Simulation summary

Calculations on Hf3TiSi4 in Pm with r2SCAN meta-GGA yield a reflectivity (450 nm) of 44 %, a reflectivity (550 nm) of 47 %, a reflectivity (633 nm) of 52 % and a reflectivity (650 nm) of 53 %.
Calculations on stillwellite-type barium borophosphate with r2SCAN meta-GGA yield an energy above hull (E_hull) of 0.0 meV/atom, a cohesive energy E_c of 6.13 eV atom⁻¹ and a density ρ of 4.18 g cm⁻³.
Calculations on hexagonal V₂AlC(0001) on 3C-Ag(111) with r2SCAN+rVV10 yield a separation work of 3.56 J m⁻², a minimum interfacial distance of 2.83 Å and a work function of V₂AlC minus that of Ag of 0.419 eV.
With r2SCAN meta-GGA, we obtain for Ba5LaO6 in C2/m a N_5d(E_F) of Ba in states/(eV·Ba atom) of 0.37, a N_5d(E_F) of La in states/(eV·La atom) of 0.19, a N_4f(E_F) of La in states/(eV·La atom) of 0.031 and a N_2p(E_F) of O in states/(eV·O atom) of 0.014.
With r2SCAN meta-GGA, we obtain for Ni₂Mg₂Sc₃ in Cmmm a bulk elastic modulus of 65 GPa.
Calculations on the (100) surface of V5Al3 in I4/mmm (7.3 Å film) with GGA-PBEsol yield a calculated E_g of 0.00 eV.
With GAM, we obtain for Ir₂Ti₂ZrHf in Imm2 (superlattice, 1/1 stacking) a density of electronic states g(E) within roughly 0.4 eV on either side of the Fermi level of 0.790 states/eV per atom.
With HSE06 hybrid DFT, we obtain for HgCd₂Zn₃Te₆ in P3m1 a calculated E_g of 1.17 eV.
With r2SCAN-L, we obtain for Nb₂CuTl₃Se₁₂ in P2₁/c a calculated E_g of 1.14 eV.
With r2SCAN+rVV10, we obtain for Tm₂SiI₂ in R3̄m an in-plane (ab) electron effective mass of 0.21 m_e and an effective mass of electrons along the crystallographic c axis of 6.8 m_e.
Calculations on neutral H at an interstitial site in Zn₄PdPt₃Ba₂ in P4̄m2 (30-atom supercell, referenced to the pure elements) with rMS-RPBEl (remark: doubtful: it includes the strain energy of another functional's geometry) yield a formation energy of 0.40 eV.
With r2SCAN meta-GGA, we obtain for Ga₃AlSrBaO₈ in P3 (remark: doubtful: the cell and its end members may not have kept one structure) an enthalpy of mixing ΔH_mix from the P3̄1m end members BaSrAl₄O₈ and BaSrGa₄O₈ of 1.108 meV/atom.
Calculations on the PdNa₂Se₂(1 0 0) surface in Cmc2₁ (3.7 Å thick film) with DFT-LDA yield a surface IP of 4.31 eV.
With r2SCAN meta-GGA, we obtain for Ga₃ZnCa in I4̄m2 (remark: metallic, and in good metals electrons carry most of the heat) an electronic thermal conductivity from the Wiedemann–Franz law at room temperature of 55 W/m·K, a ratio of bulk modulus to shear modulus of 1.45, a v_l of 4.78 km s⁻¹, a transverse sound velocity of 2.87 km s⁻¹, a Debye sound velocity v_D of 3.17 km s⁻¹, a T_Debye of 354 K and a κ_L,min of 0.82 W/m·K.
With r2SCAN+rVV10, we obtain for body-centered cubic Li(110) on full-Heusler Co₂MnGe(110), lattice match 4 a separation work of 2.04 J m⁻², a minimum interfacial distance of 2.50 Å and a work function of Li minus that of Co₂MnGe of -1.37 eV.
Calculations on Sc₂Ag₂GeO₆ in C2/m with r2SCAN meta-GGA yield an elastic stiffness C11 of 229 GPa, an elastic stiffness C12 of 70.7 GPa, an elastic stiffness C13 of 43.6 GPa, an elastic stiffness C22 of 227 GPa, an elastic stiffness C23 of 44.8 GPa and an elastic stiffness C33 of 237 GPa.
With r2SCAN+D3(BJ), we obtain for Mo in Im-3m (-1.6% biaxial strain in the (110) plane) a V/N of 15.1 Å3/atom. In the lab, unstrained Mo (Im-3m) shows a volume of 15.57 Å³/atom (diffraction).
Calculations on CaPuIrO6 in P-31c with r2SCAN meta-GGA yield a formation energy of -2.23 eV atom⁻¹.
With HSE06 + spin-orbit coupling, we obtain for holes in Ba3In2O5Te in P4/mmm a maximum PF/τ at room temperature with a Seebeck coefficient of at least 100 μV/K in magnitude of 4.4 ×10¹⁰ W/(m K² s).
Calculations on tetragonal TiAl₃(112) on trigonal GaPO₄(101̄0) with r2SCAN+rVV10 (remark: this method failed a lab check: work of separation) yield a separation work of 1.16 J m⁻².
With r2SCAN meta-GGA, we obtain for the full-Heusler TiFe₂Si(1 1 1) surface (Ti-terminated, with Fe beneath) a vacuum work function of 3.30 eV.
Calculations on chalcopyrite cadmium tin diarsenide in I4̄2d (uniaxial strain ε = +1% along [100]) with r2SCAN meta-GGA yield a unit cell dimension c of 11.98 Å, a density ρ of 5.554 g cm⁻³, a nearest-neighbor distance averaged over all atoms of 2.636 Å, a min. Cd–1NN distance of 2.663 Å, a distance from Cd to its farthest first-shell neighbor of 2.663 Å and a mean ε_trans of -0.353 %. Experiment gives unstrained CdSnAs2 (chalcopyrite, I-42d) a = 6.094, c = 11.918 Å (x-ray diffraction) and a density of 5.716 g/cm³ (298 K, X-ray).
With r2SCAN+rVV10, we obtain for non-crystalline Ge₃₂Te₃₅S₃₃ (remark: a learned potential made the glass; its conductivities tend to be high) an amorphous limit of thermal conductivity (Cahill–Pohl) at room temperature of 0.30 W/m·K, a Cahill minimum lattice thermal conductivity κ_min at high temperature of 0.30 W/m·K, a longitudinal wave velocity of 2.48 km s⁻¹ and a v_T of 1.40 km s⁻¹.
With HSE06 + spin-orbit coupling, we obtain for positive charge carriers (holes) in Cs₂HfI₆ (cesium hexaiodohafnate) in Fm3̄m a maximum PF/τ at room temperature with a Seebeck coefficient of at least 100 μV/K in magnitude of 19 ×10¹⁰ W/(m K² s).